{"formula": "Ca10Sb4O3", "sg": "No. 139", "xc": "DFT (r2SCAN)", "ωp [eV]": 2.14, "square root of the mean-square Fermi velocity [×10⁵ m/s]": 3.34, "λ × ρ0 [×10⁻¹⁶ Ω m²]": 38.8, "smallest principal plasma frequency [eV]": 0.67, "plasma frequency along the direction where it is highest [eV]": 2.58, "best-axis ρλ [×10⁻¹⁶ Ω m²]": 27.1}
{"formula": "NaTlHfF6", "sg": "No. 163", "xc": "hybrid DFT (HSE06)", "theoretical smallest direct band-gap energy Eg,dir [eV]": 6.70, "theoretical SOC-corrected band gap [eV]": 6.45, "theoretical lowest direct bandgap including spin-orbit interaction [eV]": 6.45}
{"formula": "Ba4HfO6", "sg": "No. 167", "case": "electrons", "xc": "r2SCAN + SOC", "Seebeck coefficient S at T = 600 K and doping concentration 1e+18 cm⁻³ [uV/K]": -725, "Seebeck coefficient S at T = 600 K and doping concentration 1e+19 cm⁻³ [uV/K]": -527, "Seebeck coefficient S at T = 600 K and doping concentration 1e+20 cm⁻³ [uV/K]": -330, "Seebeck coefficient S at T = 600 K and doping concentration 1e+21 cm⁻³ [uV/K]": -139}
{"formula": "Cd4ZnTe5", "sg": "I-4", "xc": "G₀W₀@r2SCAN (with r2SCAN's spin-orbit coupling added)", "theoretical minimum direct band gap (G0W0+SOC) [eV]": 1.63, "theoretical minimum direct gap minus fundamental gap from G0W0 with spin-orbit coupling [eV]": 0.00}
{"formula": "NaYPuCl6", "sg": "No. 163", "xc": "r2SCAN+U", "net spin moment [μB/atom]": 0.67}
{"formula": "zinc-blende HgSe", "sg": "No. 216", "case": "Mn replacing Hg, 1 in 16", "xc": "DFT (PBEsol)", "substitution energy [eV]": -0.07}
{"formula": "AgCuZnSiTe4", "sg": "No. 82", "xc": "HSE06 + SOC", "intrinsic carrier concentration ni at T = 600 K [per cm³]": 9.2e+15, "intrinsic carrier concentration ni at T = 900 K [per cm³]": 2.8e+17}
{"formula": "La2MgCrO6", "sg": "No. 2", "xc": "r2SCAN+U shifted to the HSE06 gap", "theoretical blueshift of the absorption onset from the bandgap [eV]": 0.72, "direct absorption edge (α = 10 μm⁻¹) [eV]": 3.49, "direct optical absorption coefficient α at λ = 589 nm [per μm]": 0.00, "ideal solar conversion efficiency of a 0.5 micron thick PV cell without phonon-assisted absorption [%]": 6.7}
{"formula": "amorphous Ag11Te89", "xc": "r2SCAN+rVV10", "remark": "a learned potential made the glass", "mass density [g/cm^3]": 6.218, "Young's modulus (Y) [GPa]": 25.107, "mean coordination number ⟨r⟩": 3.007, "mean bond distance [Å]": 2.891, "energy of formation ΔEf [eV/atom]": 0.097}
{"formula": "WPtAu", "sg": "No. 129", "xc": "PET-OMat-S (machine-learned potential)", "polycrystalline shear modulus in the Voigt-Reuss-Hill approximation [GPa]": 51.65, "Young's modulus E in the Hill approximation [GPa]": 142.4, "elastic tensor component C11 [GPa]": 368.4, "elastic tensor component C12 [GPa]": 130.2, "elastic tensor component C13 [GPa]": 135.8, "elastic tensor component C33 [GPa]": 251.5}
{"formula": "junction between GaAs0.1875Sb0.8125 and AlAs grown on In0.34Al0.66As(110)", "xc": "HSE06 + SOC", "band offset CBM(AlAs) − CBM(GaAs0.1875Sb0.8125) [eV]": 0.0764, "band offset VBM(GaAs0.1875Sb0.8125) − VBM(AlAs) [eV]": 1.31, "theoretical energy gap of GaAs0.1875Sb0.8125 [eV]": 0.489, "theoretical energy gap of AlAs [eV]": 1.87}
{"formula": "CsLiCdP2O7", "sg": "No. 26", "xc": "DFT (r2SCAN)", "electron effective mass along a [mₑ]": 0.55, "electron m* (∥ b) [mₑ]": 0.59, "me*[001] [mₑ]": 0.59}
{"formula": "non-crystalline Fe64Co18B10P8 (at.%)", "xc": "DFT (r2SCAN)", "remark": "a learned potential made the glass", "vibrational specific heat (harmonic, T = 500 K) [kJ/(kg K)]": 0.477, "vibrational specific heat (harmonic, T = 600 K) [kJ/(kg K)]": 0.484}
{"formula": "tetragonal WSi2", "xc": "revTPSS", "ρ [g/cm^3]": 10.00, "N(EF) [per eV per atom]": 0.08, "experimental value": "density = 9.87 g/cm³ (tetragonal, theoretical density)"}
{"formula": "KMnP", "sg": "No. 129", "xc": "DFT (r2SCAN)", "largest sphere-integrated spin magnetic moment [μB]": 3.91, "experimental value": "ordered moment = 3.96 μB (powder, for Mn, 12 K, neutron diffraction)"}
{"formula": "Ba5Au2Sb", "sg": "No. 140", "xc": "DFT (r2SCAN)", "stiffness coefficient c11 [GPa]": 38.7, "stiffness coefficient c12 [GPa]": 23.7, "stiffness coefficient c13 [GPa]": 17.1, "stiffness coefficient c33 [GPa]": 32.4, "stiffness coefficient c44 [GPa]": 9.3, "stiffness coefficient c66 [GPa]": 9.0}
{"formula": "Ag8Al", "sg": "No. 139", "xc": "DFT (r2SCAN)", "volume per atom [A^3/atom]": 17.0}
{"formula": "CaRu6P4", "sg": "No. 187", "xc": "DFT (r2SCAN)", "4d orbital population per Ru atom (occupied states)": 7.4, "centre of gravity of the occupied Ru 4d states with respect to the Fermi energy [eV]": -2.68, "3p orbital population per P atom (occupied states)": 3.4, "centre of gravity of the occupied P 3p states with respect to the Fermi energy [eV]": -4.95}
{"formula": "Sr3NiInO6", "sg": "No. 15", "xc": "r2SCAN+U", "average QTAIM atomic volume of Sr [Å^3]": 15.9, "average QTAIM atomic volume of Ni [Å^3]": 7.6, "average QTAIM atomic volume of In [Å^3]": 13.0, "average QTAIM atomic volume of O [Å^3]": 13.5}
{"formula": "FrHPo", "sg": "No. 38", "xc": "r2SCAN+rVV10", "DOS(EF) (with SOC) [per eV per atom]": 0.56}
{"formula": "ScRhPtSn", "sg": "F-43m", "xc": "DFT (r2SCAN)", "reflection dip wavelength λ_dip [nm]": 570, "reflectance at the dip minimum [%]": 37}
{"formula": "CdZn4Se4S", "sg": "No. 44", "xc": "r2SCAN+rVV10", "rigidity modulus [GPa]": 27, "Young's modulus (Y) [GPa]": 70}
{"formula": "KNaAuSb", "sg": "No. 38", "xc": "DFT (r2SCAN)", "r2SCAN band gap before spin-orbit correction [eV]": 0.73}
{"formula": "V8WGe", "sg": "No. 10", "case": "(21-1) face", "xc": "DFT (r2SCAN)", "workfunction [eV]": 4.66}
{"formula": "K2Ce2NpS6", "sg": "No. 12", "xc": "r2SCAN+rVV10", "volume magnetization μ0M [T]": 0.18}
{"formula": "BaZnSnS4", "sg": "No. 43", "case": "Ni replacing Sn, site 16b at 0.07 0.38 0.29, in the growth that favours it most", "xc": "r2SCAN+rVV10 with HSE06 band edges", "remark": "further charges may be stable", "defect formation energy of the +3 charge state for EF at the valence band edge [eV]": 1.82, "defect formation energy of the +2 charge state for EF at the valence band edge [eV]": 1.46, "defect formation energy of the +1 charge state for EF at the valence band edge [eV]": 1.58, "defect formation energy of the 0 charge state for EF at the valence band edge [eV]": 2.09, "defect formation energy of the -1 charge state for EF at the valence band edge [eV]": 3.31, "defect formation energy of the -2 charge state for EF at the valence band edge [eV]": 5.72}
{"formula": "ScWN3", "sg": "No. 161", "case": "electrons", "xc": "HSE06 + SOC", "Seebeck coefficient S at room temperature and doping concentration 1e+18 cm⁻³ [uV/K]": -534, "Seebeck coefficient S at room temperature and doping concentration 1e+19 cm⁻³ [uV/K]": -338, "Seebeck coefficient S at room temperature and doping concentration 1e+20 cm⁻³ [uV/K]": -155, "Seebeck coefficient S at room temperature and doping concentration 1e+21 cm⁻³ [uV/K]": -54}
{"formula": "Cd solute in Ag at 600 K", "xc": "DFT (r2SCAN)", "ΔG_seg (bulk → GB) [eV]": -0.092, "segregation energy at the most favorable site [eV]": -0.148, "ΔV per solute atom [Å^3]": 2.56}
{"formula": "film of tetragonal Ni3P(110) on monoclinic As2Se3(010)", "xc": "r2SCAN+rVV10", "remark": "this method failed a lab check: work of separation", "separation work [J m-2]": 1.07}
{"formula": "CrV2Te3Se", "sg": "No. 8", "xc": "hybrid DFT (HSE06)", "theoretical smallest direct band-gap energy Eg,dir [eV]": 0.58}
{"formula": "o'-P2O5", "sg": "Pnma", "xc": "r2SCAN+rVV10", "theoretical smallest direct band-gap energy Eg,dir [eV]": 6.20}
{"formula": "Fr2TeS2", "sg": "Cmc21", "xc": "r2SCAN+rVV10 shifted to the HSE06 gap", "long-wavelength index of refraction": 2.22, "clamped-ion dielectric permittivity ε(∞)": 4.93, "n(589 nm)": 2.49, "Δn(λ → ∞)": 0.371, "birefringence at 589 nm": 0.583, "direct absorption edge (α = 1 μm⁻¹) [eV]": 2.18}